Computed values

At the r2SCAN level, NiV4GeC2 in No. 187 shows an E_hull of 108 meV atom⁻¹, a cohesive energy of 5.73 eV per atom, a N(E_F) of 0.50 per eV per atom, an unenhanced Sommerfeld coefficient γ of 9.52 mJ/(mol K²) and a density ρ of 6.62 g/cc.

At the r2SCAN level, Al2CrW in No. 216 shows an E_hull of 171 meV atom⁻¹, a cohesive energy of 4.68 eV per atom, a N(E_F) of 0.08 per eV per atom, an unenhanced Sommerfeld coefficient γ of 0.76 mJ/(mol K²), a density ρ of 8.76 g/cc and an energy of formation including the spin-orbit interaction of -0.005 eV per atom.

At the r2SCAN level, IrRu3 in No. 194 shows an E_hull of 0.0 meV atom⁻¹, a cohesive energy of 6.56 eV per atom, a N(E_F) of 0.74 per eV per atom, an unenhanced Sommerfeld coefficient γ of 7.00 mJ/(mol K²), a density ρ of 15.06 g/cc and an energy of formation including the spin-orbit interaction of -0.062 eV per atom.

According to r2SCAN, CuGa2 in I4/mcm has an E_hull of 67 meV atom⁻¹, a cohesive energy of 3.22 eV per atom, a N(E_F) of 0.34 per eV per atom, an unenhanced Sommerfeld coefficient γ of 2.37 mJ/(mol K²) and a density ρ of 7.53 g/cc.

At the r2SCAN level, Cu3Pd4As2 in No. 164 shows an E_hull of 76 meV atom⁻¹, a cohesive energy of 3.93 eV per atom, a N(E_F) of 0.31 per eV per atom, an unenhanced Sommerfeld coefficient γ of 6.66 mJ/(mol K²) and a density ρ of 10.03 g/cc.

At the r2SCAN+rVV10 level, CrBi2Se4 in No. 12 shows an E_hull of 59 meV atom⁻¹, a cohesive energy of 3.31 eV per atom, a N(E_F) of 0.15 per eV per atom, an unenhanced Sommerfeld coefficient γ of 2.45 mJ/(mol K²), a density ρ of 7.21 g/cc and an energy of formation including the spin-orbit interaction of -0.440 eV per atom.

At the r2SCAN+rVV10 level, 6R-TaSe2 shows an E_hull of 9 meV atom⁻¹, a cohesive energy of 5.51 eV per atom, a N(E_F) of 0.50 per eV per atom, an unenhanced Sommerfeld coefficient γ of 3.57 mJ/(mol K²) and a density ρ of 8.49 g/cc. When TaSe2 (2H, P63/mmc) is measured, the density is 8.669 g/cm³. When TaSe2 (P63/mmc) is measured, the Sommerfeld coefficient is 4.5 mJ/(mol K²) (with the Fermi surface partly gapped by charge-density waves, from the heat capacity).

At the r2SCAN level, AlB2-type CrB2 in P6/mmm shows an E_hull of 0.0 meV atom⁻¹, a cohesive energy of 5.64 eV per atom, a N(E_F) of 0.37 per eV per atom, an unenhanced Sommerfeld coefficient γ of 2.58 mJ/(mol K²) and a density ρ of 5.21 g/cc. When it is measured, the Sommerfeld coefficient is 12.99 mJ/(mol K²) (at a low temperature, from the heat capacity, on a single crystal) and the density is 5.22 g/cm³ (pycnometry).

According to r2SCAN, VTiC2 in No. 194 has an E_hull of 85 meV atom⁻¹, a cohesive energy of 6.85 eV per atom, a N(E_F) of 0.48 per eV per atom, an unenhanced Sommerfeld coefficient γ of 4.56 mJ/(mol K²) and a density ρ of 5.37 g/cc.

According to r2SCAN, IrFe2Si in No. 99 has an E_hull of 78 meV atom⁻¹, a cohesive energy of 5.60 eV per atom, a N(E_F) of 0.30 per eV per atom, an unenhanced Sommerfeld coefficient γ of 2.84 mJ/(mol K²), a density ρ of 11.41 g/cc and an energy of formation including the spin-orbit interaction of -0.311 eV per atom.

At the r2SCAN level, D019 Ir3Mo shows an E_hull of 0.0 meV atom⁻¹, a cohesive energy of 7.11 eV per atom, a N(E_F) of 0.53 per eV per atom, an unenhanced Sommerfeld coefficient γ of 5.04 mJ/(mol K²), a density ρ of 19.42 g/cc and an energy of formation including the spin-orbit interaction of -0.353 eV per atom.

According to r2SCAN, Cu4Th3P4O2 in No. 139 has an E_hull of 59 meV atom⁻¹, a cohesive energy of 5.68 eV per atom, a N(E_F) of 0.20 per eV per atom, an unenhanced Sommerfeld coefficient γ of 6.2 mJ/(mol K²), a density ρ of 8.78 g/cc and an energy of formation including the spin-orbit interaction of -1.628 eV per atom.